Simulation summary

MgGeN2 (Cm) was studied in r2SCAN meta-GGA, where its isochoric heat capacity (50 K) equals 4.8 J/(mol K), its isochoric heat capacity (100 K) equals 20.4 J/(mol K), its isochoric heat capacity (200 K) equals 49.2 J/(mol K), its isochoric heat capacity (298 K) equals 68.0 J/(mol K), its isochoric heat capacity (600 K) equals 89.6 J/(mol K) and its isochoric heat capacity (1000 K) equals 96.0 J/(mol K).
CaVP4O12 (C2/c) was studied in r²SCAN+U, where its isochoric heat capacity (50 K) equals 45 J/(mol K), its isochoric heat capacity (100 K) equals 113 J/(mol K), its isochoric heat capacity (200 K) equals 218 J/(mol K), its isochoric heat capacity (298 K) equals 284 J/(mol K), its isochoric heat capacity (600 K) equals 380 J/(mol K) and its isochoric heat capacity (1000 K) equals 419 J/(mol K).
H-LaBO3 (P2_1/m) was studied in r2SCAN meta-GGA, where its isochoric heat capacity (50 K) equals 17.0 J/(mol K), its isochoric heat capacity (100 K) equals 42.0 J/(mol K), its isochoric heat capacity (200 K) equals 68.5 J/(mol K), its isochoric heat capacity (298 K) equals 83.5 J/(mol K), its isochoric heat capacity (600 K) equals 107.0 J/(mol K) and its isochoric heat capacity (1000 K) equals 117.0 J/(mol K).
Within r²SCAN+rVV10, BiSbSe3 (Pnma) is found to have an isochoric heat capacity (50 K) of 63.0 J/(mol K), an isochoric heat capacity (100 K) of 100.0 J/(mol K), an isochoric heat capacity (200 K) of 117.5 J/(mol K), an isochoric heat capacity (298 K) of 121.5 J/(mol K), an isochoric heat capacity (600 K) of 124.0 J/(mol K) and an isochoric heat capacity (1000 K) of 124.5 J/(mol K).
C10H8CdN6S2 (Cmce) was studied in r²SCAN+rVV10, where its isochoric heat capacity (50 K) equals 92 J/(mol K), its isochoric heat capacity (100 K) equals 165 J/(mol K), its isochoric heat capacity (200 K) equals 238 J/(mol K), its isochoric heat capacity (298 K) equals 302 J/(mol K), its isochoric heat capacity (600 K) equals 454 J/(mol K) and its isochoric heat capacity (1000 K) equals 548 J/(mol K).
Within r2SCAN meta-GGA, LaCu2O4 (C2/c) is found to have an isochoric heat capacity (50 K) of 21.0 J/(mol K), an isochoric heat capacity (100 K) of 58.8 J/(mol K), an isochoric heat capacity (200 K) of 112.0 J/(mol K), an isochoric heat capacity (298 K) of 139.3 J/(mol K), an isochoric heat capacity (600 K) of 163.8 J/(mol K) and an isochoric heat capacity (1000 K) of 170.8 J/(mol K).
Within r2SCAN meta-GGA, MgSiP2 (Pna2_1) is found to have an isochoric heat capacity (50 K) of 12.8 J/(mol K), an isochoric heat capacity (100 K) of 35.6 J/(mol K), an isochoric heat capacity (200 K) of 68.4 J/(mol K), an isochoric heat capacity (298 K) of 82.8 J/(mol K), an isochoric heat capacity (600 K) of 94.8 J/(mol K) and an isochoric heat capacity (1000 K) of 98.0 J/(mol K).
CuHg2AlTe4 (Pmn21) was studied in r²SCAN+rVV10, where its isochoric heat capacity (50 K) equals 99.2 J/(mol K), its isochoric heat capacity (100 K) equals 152.0 J/(mol K), its isochoric heat capacity (200 K) equals 183.2 J/(mol K), its isochoric heat capacity (298 K) equals 192.0 J/(mol K), its isochoric heat capacity (600 K) equals 197.6 J/(mol K) and its isochoric heat capacity (1000 K) equals 199.2 J/(mol K).
Within r2SCAN meta-GGA, Cr3AlB4 (Pmmm) is found to have an isochoric heat capacity (50 K) of 4.8 J/(mol K), an isochoric heat capacity (100 K) of 33.6 J/(mol K), an isochoric heat capacity (200 K) of 94.4 J/(mol K), an isochoric heat capacity (298 K) of 132.0 J/(mol K), an isochoric heat capacity (600 K) of 176.8 J/(mol K) and an isochoric heat capacity (1000 K) of 190.4 J/(mol K).
Within r2SCAN meta-GGA, Cd2P3Cl (C2/c) is found to have an isochoric heat capacity (50 K) of 48.6 J/(mol K), an isochoric heat capacity (100 K) of 84.0 J/(mol K), an isochoric heat capacity (200 K) of 120.0 J/(mol K), an isochoric heat capacity (298 K) of 133.8 J/(mol K), an isochoric heat capacity (600 K) of 145.2 J/(mol K) and an isochoric heat capacity (1000 K) of 148.2 J/(mol K).
ScSnTaO6 (P42nm) was studied in r2SCAN meta-GGA, where its isochoric heat capacity (50 K) equals 20.7 J/(mol K), its isochoric heat capacity (100 K) equals 62.1 J/(mol K), its isochoric heat capacity (200 K) equals 130.5 J/(mol K), its isochoric heat capacity (298 K) equals 168.3 J/(mol K), its isochoric heat capacity (600 K) equals 207.0 J/(mol K) and its isochoric heat capacity (1000 K) equals 217.8 J/(mol K).
Within r²SCAN+U, layered perovskite Sr2VO4 is found to have an isochoric heat capacity (50 K) of 24.5 J/(mol K), an isochoric heat capacity (100 K) of 67.2 J/(mol K), an isochoric heat capacity (200 K) of 119.0 J/(mol K), an isochoric heat capacity (298 K) of 142.8 J/(mol K), an isochoric heat capacity (600 K) of 165.2 J/(mol K) and an isochoric heat capacity (1000 K) of 170.8 J/(mol K). As measured, Sr2VO4 (I4/mmm) has a heat capacity of 158 J/(mol K) (280.4 K, quoted from the authors' unpublished work).
KNbO(P2O7) (P2_1/c) was studied in r2SCAN meta-GGA, where its isochoric heat capacity (50 K) equals 43 J/(mol K), its isochoric heat capacity (100 K) equals 95 J/(mol K), its isochoric heat capacity (200 K) equals 161 J/(mol K), its isochoric heat capacity (298 K) equals 200 J/(mol K), its isochoric heat capacity (600 K) equals 259 J/(mol K) and its isochoric heat capacity (1000 K) equals 282 J/(mol K).
Within r2SCAN meta-GGA, PtVO4 (I41md) is found to have an isochoric heat capacity (50 K) of 9.6 J/(mol K), an isochoric heat capacity (100 K) of 34.8 J/(mol K), an isochoric heat capacity (200 K) of 79.2 J/(mol K), an isochoric heat capacity (298 K) of 106.2 J/(mol K), an isochoric heat capacity (600 K) of 135.6 J/(mol K) and an isochoric heat capacity (1000 K) of 144.6 J/(mol K).
PbFeP2O7 (P2_1/c) was studied in r²SCAN+U, where its isochoric heat capacity (50 K) equals 43 J/(mol K), its isochoric heat capacity (100 K) equals 89 J/(mol K), its isochoric heat capacity (200 K) equals 148 J/(mol K), its isochoric heat capacity (298 K) equals 186 J/(mol K), its isochoric heat capacity (600 K) equals 239 J/(mol K) and its isochoric heat capacity (1000 K) equals 260 J/(mol K).
Within r2SCAN meta-GGA, Sr2PtRuO6 (C2/m) is found to have an isochoric heat capacity (50 K) of 39 J/(mol K), an isochoric heat capacity (100 K) of 95 J/(mol K), an isochoric heat capacity (200 K) of 165 J/(mol K), an isochoric heat capacity (298 K) of 199 J/(mol K), an isochoric heat capacity (600 K) of 234 J/(mol K) and an isochoric heat capacity (1000 K) of 244 J/(mol K).
Within r2SCAN meta-GGA, KNaAl2O(AsO4)2 (Pnma) is found to have an isochoric heat capacity (50 K) of 46 J/(mol K), an isochoric heat capacity (100 K) of 112 J/(mol K), an isochoric heat capacity (200 K) of 208 J/(mol K), an isochoric heat capacity (298 K) of 267 J/(mol K), an isochoric heat capacity (600 K) of 338 J/(mol K) and an isochoric heat capacity (1000 K) of 360 J/(mol K).
Na2CuSbS3 (P2_1/c) was studied in r2SCAN meta-GGA, where its isochoric heat capacity (50 K) equals 59.5 J/(mol K), its isochoric heat capacity (100 K) equals 112.0 J/(mol K), its isochoric heat capacity (200 K) equals 151.9 J/(mol K), its isochoric heat capacity (298 K) equals 163.1 J/(mol K), its isochoric heat capacity (600 K) equals 171.5 J/(mol K) and its isochoric heat capacity (1000 K) equals 173.6 J/(mol K).
PdRhF6 (R-3) was studied in r2SCAN meta-GGA, where its isochoric heat capacity (50 K) equals 28.8 J/(mol K), its isochoric heat capacity (100 K) equals 75.2 J/(mol K), its isochoric heat capacity (200 K) equals 136.8 J/(mol K), its isochoric heat capacity (298 K) equals 164.8 J/(mol K), its isochoric heat capacity (600 K) equals 189.6 J/(mol K) and its isochoric heat capacity (1000 K) equals 196.0 J/(mol K).
ZrP2Se6 (R3) was studied in r²SCAN+rVV10, where its isochoric heat capacity (50 K) equals 77.4 J/(mol K), its isochoric heat capacity (100 K) equals 135.9 J/(mol K), its isochoric heat capacity (200 K) equals 185.4 J/(mol K), its isochoric heat capacity (298 K) equals 203.4 J/(mol K), its isochoric heat capacity (600 K) equals 218.7 J/(mol K) and its isochoric heat capacity (1000 K) equals 222.3 J/(mol K).
Within r2SCAN meta-GGA, CsSr(N3)3 (C2/c) is found to have an isochoric heat capacity (50 K) of 65 J/(mol K), an isochoric heat capacity (100 K) of 123 J/(mol K), an isochoric heat capacity (200 K) of 168 J/(mol K), an isochoric heat capacity (298 K) of 191 J/(mol K), an isochoric heat capacity (600 K) of 228 J/(mol K) and an isochoric heat capacity (1000 K) of 250 J/(mol K).
Heusler Ru2VGa was studied in r2SCAN meta-GGA, where its isochoric heat capacity (50 K) equals 14.8 J/(mol K), its isochoric heat capacity (100 K) equals 52.4 J/(mol K), its isochoric heat capacity (200 K) equals 83.2 J/(mol K), its isochoric heat capacity (298 K) equals 91.6 J/(mol K), its isochoric heat capacity (600 K) equals 97.6 J/(mol K) and its isochoric heat capacity (1000 K) equals 99.2 J/(mol K).
Within r2SCAN meta-GGA, ZnBe3Te4 (P-43m) is found to have an isochoric heat capacity (50 K) of 56.8 J/(mol K), an isochoric heat capacity (100 K) of 103.2 J/(mol K), an isochoric heat capacity (200 K) of 152.0 J/(mol K), an isochoric heat capacity (298 K) of 173.6 J/(mol K), an isochoric heat capacity (600 K) of 192.0 J/(mol K) and an isochoric heat capacity (1000 K) of 196.8 J/(mol K).
La2CoInO6 (P2_1/c) was studied in r²SCAN+U, where its isochoric heat capacity (50 K) equals 34 J/(mol K), its isochoric heat capacity (100 K) equals 88 J/(mol K), its isochoric heat capacity (200 K) equals 164 J/(mol K), its isochoric heat capacity (298 K) equals 200 J/(mol K), its isochoric heat capacity (600 K) equals 235 J/(mol K) and its isochoric heat capacity (1000 K) equals 244 J/(mol K).